Calculations on Co87Zr7B6 metallic glass with DFT-r2SCAN (remark: a learned potential made the glass; some cells are partly ordered) yield a mass per unit volume of 8.53 g/cm³. With DFT-r2SCAN, we obtain for corundum-type indium sulphide a volume of 22.3 A^3/atom. Measurements on it find a volume of 21.83 Å³/atom (diffraction). Calculations on tin-119 Mössbauer spectra of orthorhombic Sn2RhMg3 [Immm] with DFT-r2SCAN yield a Sn isomer shift δ (vs. CaSnO3 or SnO2) of 1.93 mm/s, a nuclear quadrupole splitting of Sn of 0.40 mm/s, an EFG tensor eigenvalue Vzz for Sn of -4.37 ×10²¹ V/m² and an EFG asymmetry parameter η at the Sn site of 0.80. Calculations on tetragonal BiSnCa2N [P4/mmm] with DFT-HSE06 yield a computed E_gap with SO coupling of 0.00 eV. Calculations on YPtSb [F-43m] with DFT-PBEsol yield a hole eff. mass (directional harmonic avg.) of 0.097 mₑ. Calculations on the point defect F(Br) in monoclinic rubidium tetrabromoaurate(III) [P21/c] (site 4e at 0.11 0.01 0.38) with r²SCAN+rVV10 with HSE06 band edges yield a donor level (0/+) above Ev of 0.41 eV and a donor level (0/+) below Ec of 2.02 eV. With DFT-r2SCAN, we obtain for monoclinic Nb2Hf2B3 [C2/m] (+2% biaxial strain in the (001) plane, other dimensions held) an avg. NN distance rNN of 2.304 Å, a d_min(B–first shell) of 2.263 Å and a maximum distance from B to its first-shell neighbors of 2.472 Å. With r²SCAN + SOC, we obtain for orthorhombic Bi3CsS5 [Pnma] a VB spin splitting of 0.00 meV, a spin-splitting coefficient αVB of 0.00 eV Å, a conduction-band spin splitting of 0.00 meV and a k-linear conduction-band spin-splitting coefficient of 0.00 eV Å.